Calculated properties

r²SCAN predicts that RbNaLi6Si2O8 (C2/m) has a Na NQCC (absolute value) of 0.589 MHz and a highest NQR transition frequency for Na of 0.295 MHz.
rev-vdW-DF2 gives MAX-phase CGeTi2 (+1.5% biaxial strain in the (10-10) plane) a cell volume per atom of 14 Å3/atom.
HLE16 gives Al2AsIn2N3 (C2, monoclinic) (on the lattice of In2Al2N3P) a theoretical VBM–CBM gap of 0.7 eV.
r²SCAN predicts that the 99Ru Mössbauer spectrum of Zr5Ru4Ag (P4/mmm) has an average isomer shift relative to Ru metal of -0.02 mm/s.
a learned potential gives melt-quenched amorphous Ge35S65 (at.%) a ρ_mass of 2.664 g/cm³, a number density n of 34.685 atoms/nm³ and a mean coordination number ⟨r⟩ of 2.686.
r²SCAN predicts that Ca2PuO6 (Pnnm) has an energy above hull (E_hull) of 145 meV atom⁻¹, an E_coh of 5.33 eV/atom, a mass per unit volume of 4.78 g/cm³ and an E_form (SOC) of -2.702 eV/atom.
r²SCAN predicts that La2N2S (C2/c, monoclinic) has a N NQCC (absolute value) of 2.52 MHz, a highest NQR transition frequency for N of 2.04 MHz, a Vzz at the S nucleus of -1.17 ×10²¹ V/m², an EFG asymmetry parameter η at the S site of 0.49, a S NQCC (absolute value) of 1.96 MHz and a highest NQR transition frequency for S of 1.02 MHz.
r²SCAN gives Li5Tl2 (R-3m) an intraband plasma frequency Ωp of 5.8 eV, a root-mean-square Fermi velocity of 0.85 ×10⁶ m/s, a total density of states at EF (spin up + spin down) of 0.33 per eV per atom, a λep of 0.59, a transport EPC parameter of 0.59 and a phonon energy at which the cumulative transport electron-phonon coupling reaches half its total of 6.0 meV.
r2SCAN+U predicts that Co10Ge3O16 (R-3m, rhombohedral) (at 300 K) has a lattice heat conductivity of 9.8 W/(m K), an isotopically pure lattice thermal conductivity of 9.9 W/(m K), a lattice thermal conductivity κL for 100 nm grains of 5.9 W/(m K), a lattice thermal diffusivity αL of 3.1 mm²/s, an isochoric heat capacity Cv of 3.15 MJ/(m³ K) and a specific-heat-weighted anharmonic phonon linewidth in percent of frequency of 2.1.
r²SCAN gives CoTaTi2 (P4/mmm, tetragonal) a density of electronic states at εF of 0.83 per eV per atom.
When CH4N2S (Pnma) is measured, a = 7.657, b = 8.588, c = 5.485 Å (diffraction, on the paper's own axes). HSE06+D3 gives thiourea (CH4N2S) (Pnma, orthorhombic) (+2.4% uniaxial strain along [001]) (remark: doubtful: the cell may not be fully relaxed) a c-axis lattice parameter of 5.613 angstrom and an average Poisson strain of -0.238 %.
r2SCAN+rVV10 gives boron oxide-I a net magnetization of 0.0 Bohr magnetons per atom.
r²SCAN predicts that MoV3W3 (P-1, triclinic) has a ΔHf of -0.1 eV/atom.
r2SCAN+rVV10 predicts that Ti3IrS8 (R-3m) has a cell volume per atom of 19 Å3/atom.
AMSET without the carriers' screening of phonons (r2SCAN's bands fitted to HSE06's, with spin-orbit coupling) predicts that CaGa2S4 (Cccm) has an AMSET electron drift mobility at T = 600 K of 11 cm²/Vs, an AMSET-calculated power factor (PF) at 600 K, maximised over electron concentration of 5.5 μW/(cm K²), a thermoelectric power from AMSET for 10¹⁹ electrons/cm³ at 600 K of -387 uV/K, a maximum figure of merit zT under electron doping at 600 K using an assumed lattice thermal conductivity of 0.29, an AMSET electron mobility along the second-best axis at 600 K of 7 cm²/Vs and a Fröhlich scattering rate for electrons in the pristine material at 600 K of 270.0 per ps.
r2SCAN-L predicts that Nb2MoO6 (P-31m) (P-31m order with 67% unlike pairs) has a density of electronic states g(E) within roughly 0.4 eV on either side of the Fermi level of 0.725 states/eV per atom.
r2SCAN with spin–orbit coupling gives electrons in Ba2TiO4 (I4/mmm) a S at carrier concentration 1e+18 cm⁻³ and T = 600 K of -606 uV/K, a S at carrier concentration 1e+19 cm⁻³ and T = 600 K of -408 uV/K, a S at carrier concentration 1e+20 cm⁻³ and T = 600 K of -210 uV/K and a S at carrier concentration 1e+21 cm⁻³ and T = 600 K of -44 uV/K.
r²SCAN gives Hg7S3SeTe3 (R3m, rhombohedral) (remark: without LO-TO splitting) a top zone-centre optical mode of 264 cm⁻¹.
HSE12s gives Y3Zn2Ga4 (C2/m) a density of electronic states g(E) within roughly 0.4 eV on either side of the Fermi level of 0.388 states/eV per atom.
HSE06 predicts that the (11-20) surface plane of AlC2RuZr4 (P-6m2, hexagonal) (8.1 Å film) has a theoretical VBM–CBM gap of 0.0 eV.
r2SCAN+rVV10 gives GdS3TlZn (Cmcm, orthorhombic) a theoretical direct gap Eg^dir of 2.60 eV and a theoretical electronic band gap Eg with SOC included of 2.46 eV.
HSE06 predicts that BaCuErS3 (Cmcm, orthorhombic) (remark: 4f levels left out) has a theoretical VBM–CBM gap of 2.1 eV.
PBEsol predicts that a neutral Ga monovacancy (11-fold site) in Ga4Mn3 (R-3m, rhombohedral) (28-atom cell) has a density of electronic states g(E) within roughly 0.4 eV on either side of the Fermi level of 0.621 states/eV per atom, a spin polarization near the Fermi level of -34.52 %, a total spin magnetic moment of the cell of 30.67 μ_B and a maximum local spin moment of 2.892 μ_B.
r²SCAN predicts that a dilute Al solute in MoP (P-6m2) (remark: it replaces P) has a dissolution energy at saturation of 1.01 eV and a volume change ΔV of 3.0 Å³ per solute atom.